We ran DFT-r2SCAN on tetragonal Ni9Ti2As [P4/mmm] and found that its calculated electronic band gap is 0.00 eV.
When Pd5AgHg2 [P4/mmm] is calculated with DFT-r2SCAN, the B0 is 143 GPa.
We ran r2SCAN with HSE06 band edges on a vacant Li site (VLi) in tetragonal CuLiO [I4/mmm] (in the growth limit that most favours this defect) and found that its formation energy with the Fermi level at midgap is 0.47 eV.
When interstitial Ca (Ca_{i}) diffusion in hexagonal boron nitride [P6_3/mmc] (hexagonal, doubly positive) is calculated with DFT-r2SCAN, the energy barrier for migration within the (0 0 1) plane is 0.40 eV.
When orthorhombic GaInSrO4 [Imma] is calculated with SevenNet-l3i5 (machine-learned potential), the softest optical mode frequency at q = 0 (negative if unstable) is 100.2 cm⁻¹.
When MnNi2AgN [P4/mmm] is calculated with DFT-r2SCAN, the real dielectric function ε1(633 nm) is 0.25 and the ε2 at 633 nm is 21.
When rhombohedral CrPdTe3 [R-3] is calculated with DFT-r2SCAN, the elastic stiffness constant C11 is 101 GPa, the elastic stiffness constant C12 is 49.0 GPa, the elastic stiffness constant C13 is 53.4 GPa, the elastic stiffness constant C33 is 69.1 GPa, the elastic stiffness constant C44 is 19.6 GPa and the elastic stiffness constant C14 is 1.7 GPa.
We ran r2SCAN with HSE06 band edges on an As antisite on the Ga site (AsGa) in orthorhombic Al2Ga2As2O9 [Pbam] (in the growth limit that most favours this defect) (remark: further charges may be stable) and found that its formation energy in the -4 charge state with the Fermi level at the valence band maximum is 18.24 eV.
When monoclinic SrMo2O16P4 [P2_1/c] is calculated with r2SCAN+U, the energy above the convex hull is 0.0 meV per atom and the volumetric mass density is 3.72 g/cm³.
We ran DFT-HSE06 on tetragonal AgRhSr2C [P4/mmm] and found that its calculated electronic band gap is 0.00 eV.
When IrCu2Zn [P4/mmm] is calculated with DFT-r2SCAN (remark: metallic, and in good metals electrons carry most of the heat), the Pugh's ratio B/G is 2.78, the longitudinal sound velocity is 4.81 km s⁻¹, the transverse sound velocity is 2.37 km s⁻¹, the vm is 2.66 km s⁻¹, the Debye temperature is 341 K and the minimal lattice thermal conductivity (k_min) is 0.98 W/mK.
We ran DFT-r2SCAN on Lu2CH2 [P-3m1] and found that its average QTAIM atomic volume of Lu is 13.6 Å^3, its average QTAIM atomic volume of C is 17.9 Å^3 and its average QTAIM atomic volume of H is 8.7 Å^3.
We ran DFT-r2SCAN on orthorhombic Ti3Hf [Pmmn] and found that its ε2^inter(0.5 eV) is 32, its ε2^inter(0.75 eV) is 49, its ε2^inter(1 eV) is 40, its ε2^inter(1.25 eV) is 37, its ε2^inter(1.5 eV) is 32 and its ε2^inter(2 eV) is 30.
We ran r2SCAN+rVV10 on rhombohedral Ga2BaBr6 [R3] and found that its layer thickness between outermost atomic planes is 4.22 Å, its relaxation strain of the exfoliated layer is 0.4 %, its layer-to-layer distance in the crystal is 7.39 Å and its shortest interatomic distance between layers is 3.93 Å.
We ran vdW-DF3-opt1 on Sn2Ge2S3Se [Cm] (remark: doubtful: it includes the strain energy of another functional's geometry) and found that its formation energy from the elements is -0.40 eV per atom.
We ran DFT-HSE06 on NbZr2SiC4 [P3m1] and found that its atomic volume is 14.2 Å^3/atom.
We ran PET-OMAD-S (machine-learned potential) on hexagonal AlTa3C2 [P6_3/mmc] (under uniaxial strain of +0.5% in the [1-100] direction) and found that its softest optical mode frequency at q = 0 (negative if unstable) is 48.17 cm⁻¹.
We ran PET-OMAD-S (machine-learned potential) on orthorhombic AlY2Si2 [Immm] and found that its softest optical mode frequency at q = 0 (negative if unstable) is 137.3 cm⁻¹.
We ran DFT-r2SCAN on monoclinic Sr2P6O17 [P2_1] and found that its atomic volume is 13.3 Å^3/atom. Experiment gives Sr2P6O17 (P21) a volume of 12.90 Å³/atom (diffraction).
When orthorhombic zirconium nitride bromide [Pmmn] is calculated with r2SCAN+rVV10, the formation energy from the elements is -1.90 eV per atom.
When a vacant O site (VO) in thortveitite (scandium disilicate) (Wyckoff 2c, x = 0, y = 0, z = 0.5) is calculated with DD-RSH-CAM (remark: further charges may be stable), the (+2/0) charge transition level above the VBM is 5.39 eV and the (+2/0) charge transition level below the CBM is 3.32 eV.
We ran r2SCAN+rVV10 on Sn2TeSe3 [Pmn21] and found that its D(EF) with spin-orbit interaction is 0.03 per eV per atom.
When monoclinic V3SnO8 [Cm] is calculated with r2SCAN+U and HSE06 (remark: signs depend on the cell's orientation), the e11 is 0.58 C/m², the e12 is 0.10 C/m², the e13 is -0.11 C/m², the e15 is -0.16 C/m², the e24 is 0.34 C/m² and the e26 is 1.33 C/m².
We ran TM on hexagonal Ni3Rh [P6_3/mmc] and found that its total magnetic moment per atom is 0.78 μ_B/atom.
We ran r2SCAN shifted to the HSE06 gap with spin–orbit coupling on triclinic Bi2Te7Cl8 [P-1] and found that its principal refractive index at 589 nm (axis inclined 13° to c) is 2.77, its n(589 nm) at 23° from the a axis is 3.53 and its n (λ = 589 nm, E at 21° to b) is 3.81.
We ran r2SCAN with HSE06 band edges on F substituting for O (FO) in tetragonal MgBaO2 [P4/nmm] (Wyckoff 2c, x = 0.25, y = 0.25, z = 0.66) (remark: further charges may be stable) and found that its (+1/0) charge transition level above the VBM is 4.17 eV and its (+1/0) charge transition level below the CBM is 0.02 eV.
We ran DFT-HSE06 on orthorhombic Ru5La2Si4 [Fmmm] and found that its calculated electronic band gap is 0.00 eV.
We ran DFT-PBEsol on kesterite-type copper zinc germanium sulfide and found that its atomic volume is 18.2 Å^3/atom.
When a (010)-oriented monoclinic RuSc2GeSi surface [C2/m] (6.1 Å thick film) is calculated with PET-OMat-S (machine-learned potential), the surface energy is 1.77 J/m^2.
We ran DFT-r2SCAN on In3GaAl2N6 [P3m1] and found that its softest optical mode frequency at q = 0 (negative if unstable) is 54.86 cm⁻¹, its mean κ_lat (T = 300 K) is 54.86 W/mK, its κL perpendicular to c at 300 K is 68.62 W/mK and its orientation-averaged phonon thermal conductivity at 300 K for isotopically pure material is 55.58 W/mK.
When tetragonal SnPt6Mg [P4/mmm] is calculated with DFT-r2SCAN, the N(EF) is 0.74 per eV per atom.
We ran DFT (LDA) on a slab cut parallel to the (11-20) plane of CaBa4Te5 (slab thickness ca. 10 Å, Miller indices {110} referred to the underlying cubic lattice) and found that its electron affinity (EA) is 2.16 eV.